Calculated properties

In the lab, Cd (P63/mmc) shows a volume of 21.59 Å³/atom (diffraction). With DFT (r2SCAN), we obtain for hcp Cd in P63/mmc an average volume per atom of 22 Å³ per atom. Calculations on MgAg2ZrSe4 in I-42m with DFT-LDA yield an average volume per atom of 26 Å³ per atom. In experiments on MoAs2 (C2) at ambient pressure, the volume is 16.77 Å³/atom (diffraction). With rMS-RPBEl, we obtain for MoAs2 in Cmc21 (at 6 GPa) an average volume per atom of 16 Å³ per atom. With DFT (r2SCAN), we obtain for Cu3Rh4Sb in I4/mmm, #139 an average volume per atom of 14 Å³ per atom. Calculations on MoNb3Ta4 in P4/mmm, #123 with DFT (PBEsol) yield an average volume per atom of 17 Å³ per atom. With DFT (PBEsol), we obtain for AlBi2Ti4 in I4/mcm, #140 an average volume per atom of 19 Å³ per atom. In experiments on Ca2(SO4)2·H2O (C2), the volume is 11.76 Å³/atom (diffraction). With DFT (r2SCAN), we obtain for Ca2(SO4)2·H2O in C2 an average volume per atom of 12 Å³ per atom. Calculations on CdCu2S2Se2V in Fmm2, #42 with hybrid DFT (HSE06) yield an average volume per atom of 22 Å³ per atom. Calculations on Al8HfZr3 in P3m1, #156 with BEEF-vdW yield an average volume per atom of 18 Å³ per atom. With optB88-vdW, we obtain for Nb2S in P4/nmm, #129 an average volume per atom of 18 Å³ per atom. With GFN1-xTB (tight binding), we obtain for CuW7 in C2/m, #12 an average volume per atom of 17 Å³ per atom. With r2SCAN+rVV10, we obtain for NpRb3Sc2Te6 in C2/m, #12 an average volume per atom of 35 Å³ per atom. With r2SCAN+rVV10, we obtain for Y2Zn2Se5 in C2/m an average volume per atom of 26 Å³ per atom. Calculations on CsRb2Ag3Sb2 in R-3m with r2SCAN+rVV10 yield an average volume per atom of 34 Å³ per atom. With DFT (r2SCAN), we obtain for C2Mn3Sc in Amm2, #38 an average volume per atom of 12 Å³ per atom. With DFT-LDA, we obtain for Cd2F6Sr in C2/m, #12 an average volume per atom of 16 Å³ per atom. Calculations on CaCr4MnSe8 in F-43m, #216 (+1% uniaxial strain along [111]) with HISS yield an average volume per atom of 23 Å³ per atom. Calculations on tetradymite-type Hf2PTe2 in R-3m, #166 with r2SCAN+rVV10 yield an average volume per atom of 25 Å³ per atom. Calculations on ZrTi3Te8 in R-3m with DFT-LDA yield an average volume per atom of 27 Å³ per atom. Calculations on La6RhSb2 in P-62m, #189 with r2SCAN+rVV10 yield an average volume per atom of 31 Å³ per atom. Calculations on Ag2LiSbSe4 in I-4, #82 with r2SCAN+rVV10 yield an average volume per atom of 26 Å³ per atom. As measured, La4MnOS6 (P63mc) has a volume of 22.12 Å³/atom (diffraction). Calculations on La4MnOS6 in P63mc, #186 with DFT (r2SCAN) yield an average volume per atom of 22 Å³ per atom. Calculations on NaTe in P-1, #2 with hybrid DFT (HSE06) yield an average volume per atom of 36 Å³ per atom. Calculations on Sr2OSe in P4/nmm with r2SCAN+rVV10 yield an average volume per atom of 24 Å³ per atom.